Simulation summary

At the rigid-ion Morse (force field) level, HP-clinoenstatite MgSiO3 (at 2 GPa) shows a V/N of 10 A^3/atom. Experimentally, MgSiO3 (Pbca) at ambient pressure has a volume of 10.41 Å³/atom (diffraction).
According to r2SCAN with HSE06 band edges, Vac_N in orthorhombic Mg2VN3 (space group Cmc2_1) (site 8b at 0.15 0.18 0.58) (remark: further charges may be stable) has a (1+/2+) charge transition level above the VBM of 0.99 eV, a (1+/2+) charge transition level below the CBM of 2.07 eV, a (0/1+) charge transition level above the VBM of 2.32 eV and a (0/1+) charge transition level below the CBM of 0.74 eV.